Compound & Space group & Case & Theory & Result & expt. \\
\hline
PtHfSe2S2 & R-3m & - & HSE & calculated smallest direct band-gap energy E_g,dir 1.93 eV & - \\
Bi13O20 & P23 & spin polarization neglected & r2SCAN+rVV10 & calculated smallest direct band-gap energy E_g,dir 0.88 eV & - \\
Gd3FeO6 & Cmc21 & - & r2SCAN+U & calculated smallest direct band-gap energy E_g,dir 3.34 eV & - \\
cubic double perovskite Cs2BiInBr6 & - & - & HSE & calculated smallest direct band-gap energy E_g,dir 0.78 eV & - \\
matlockite-type bismuth oxyiodide & - & - & HSE & calculated smallest direct band-gap energy E_g,dir 2.63 eV & smallest direct gap = 1.94 eV (298 K, optical absorption) \\
BaNiS2 & Cmcm & - & HSE & calculated smallest direct band-gap energy E_g,dir 1.61 eV & - \\
RbMnCl3 (rubidium manganese trichloride) & P6322 & - & r2SCAN+U & calculated smallest direct band-gap energy E_g,dir 4.82 eV & - \\
LuOI (lutetium oxyiodide) & C2/m & - & HSE & calculated smallest direct band-gap energy E_g,dir 4.39 eV & - \\
K2Zr2Sn2O7 & P-3 & - & r²SCAN & calculated smallest direct band-gap energy E_g,dir 3.47 eV & - \\
KPbF3 & R3c & - & HSE & calculated smallest direct band-gap energy E_g,dir 5.74 eV & - \\
CsN3 (cesium azide) & P4/mmm & - & r2SCAN+rVV10 & calculated smallest direct band-gap energy E_g,dir 4.22 eV & - \\
rhombohedral barium titanate & - & - & HSE & calculated smallest direct band-gap energy E_g,dir 4.14 eV & BaTiO3 (tetragonal, P4mm): smallest direct gap = 3.13 eV (single crystal, 298 K, from k^2 extrapolation, optical absorption edge) \\
half-Heusler TiIrAs & - & - & HSE & calculated smallest direct band-gap energy E_g,dir 1.55 eV & - \\
Y6NiI10 & P-1 & - & HSE & calculated smallest direct band-gap energy E_g,dir 0.98 eV & - \\
cubic K3Bi & Fm-3m & - & HSE & calculated smallest direct band-gap energy E_g,dir 0.68 eV & - \\
Tl2MnSiSe4 & I-42m & - & HSE & calculated smallest direct band-gap energy E_g,dir 1.19 eV & - \\
IrSeBr & Pnma & - & HSE & calculated smallest direct band-gap energy E_g,dir 1.24 eV & - \\
BaFe(SO4)2 & R-3 & - & r2SCAN+U & calculated smallest direct band-gap energy E_g,dir 3.37 eV & - \\
CaBiS2I & C2/m & - & HSE & calculated smallest direct band-gap energy E_g,dir 2.46 eV & - \\
baddeleyite-type niobium oxynitride & - & - & r2SCANh & calculated smallest direct band-gap energy E_g,dir 2.82 eV; crystallographic density D_x 6.40 g/cm^3; energy relative to competing phases -69 meV atom⁻¹ & NbON (P21/c): band gap = 2.1 eV (film) \\
Li2ZrBr5Cl & Cc & - & HSE & calculated smallest direct band-gap energy E_g,dir 4.00 eV & - \\
Cs2CdIBr3 & P21/m & - & r²SCAN & calculated smallest direct band-gap energy E_g,dir 3.82 eV & - \\
RbCoCl3 & Pm-3m & - & HSE & calculated smallest direct band-gap energy E_g,dir 3.96 eV; crystallographic density D_x 3.42 g/cm^3 & - \\
NaCaYH6 & P-6 & - & r2SCANh & calculated smallest direct band-gap energy E_g,dir 4.72 eV; crystallographic density D_x 2.58 g/cm^3; energy relative to competing phases -16 meV atom⁻¹ & - \\
TlAlSe2 & I4/mcm & - & r2SCAN+rVV10 & calculated smallest direct band-gap energy E_g,dir 0.84 eV & - \\
CaPb(CN2)2 & R-3m & - & HSE & calculated smallest direct band-gap energy E_g,dir 3.84 eV & - \\
Ca2VO4 & P21/c & - & r2SCAN+U & calculated smallest direct band-gap energy E_g,dir 0.98 eV & - \\
K2PtO2 & Immm & - & GGA-PBE & calculated smallest direct band-gap energy E_g,dir 1.77 eV & - \\
TlCuThSe3 & Cmcm & - & HSE & calculated smallest direct band-gap energy E_g,dir 2.42 eV & - \\
Ra2LuBiO6 & Fm-3m & - & HSE & calculated smallest direct band-gap energy E_g,dir 3.37 eV; crystallographic density D_x 9.74 g/cm^3; energy relative to competing phases -106 meV atom⁻¹ & - \\
Li3Mn2ZnAs3 & P3m1 & - & HSE & calculated smallest direct band-gap energy E_g,dir 2.14 eV & - \\
LuSbO4 & I-4m2 & - & HSE & calculated smallest direct band-gap energy E_g,dir 4.56 eV & - \\